Simulation summary

Rb2KAsBr6 [Fm-3m]; r2SCAN+rVV10; theoretical bandgap energy: 3.17 eV
Ni4SeTe3 [R3m]; HISS (remark: doubtful: it relaxed to a cell whose proportions differ from the given one's by over 8%); theoretical bandgap energy: 0.00 eV
Cr2MnGe [P21/m]; r2SCAN; theoretical bandgap energy: 0.00 eV
Ti4WIr3 [Im-3m]; r2SCAN; theoretical bandgap energy: 0.00 eV
Mn2NiPd8 [C2/m]; r2SCAN; theoretical bandgap energy: 0.00 eV
Sr8Ir4CoCu3 [R3m]; PBEsol; theoretical bandgap energy: 0.00 eV
ZnHg4S4Se [P1]; HSE06; theoretical bandgap energy: 0.72 eV
WGa9 [Pbam]; r2SCAN; theoretical bandgap energy: 0.00 eV
Mn4GaSe8 [F-43m]; HSE06; theoretical bandgap energy: 0.00 eV
HgCd15Ge16N32 [P1]; r2SCANh; theoretical bandgap energy: 2.05 eV
Sc2GaS [C2/m]; HSE06; theoretical bandgap energy: 0.00 eV
Pt7InGe2Bi2 [I4/mmm]; r2SCAN; theoretical bandgap energy: 0.00 eV
KNaNb2O6 [P4mm], m/n superlattice, m = 1, n = 1; EV93; theoretical bandgap energy: 1.76 eV
ilmenite ZnSnO3, +3% isotropic strain within the (0001) plane; DD-r2SCANH; theoretical bandgap energy: 3.84 eV [experiment: unstrained ZnSnO3 (R-3): optical gap 3.7 eV (at an unstated temperature, by optical absorption)]
Be2Hg2STe3 [Pmm2], -2% isotropic strain within the (001) plane; evGW0@r2SCAN; theoretical bandgap energy: 1.04 eV
Ca(SH)I [P63mc]; HSE06; theoretical bandgap energy: 4.76 eV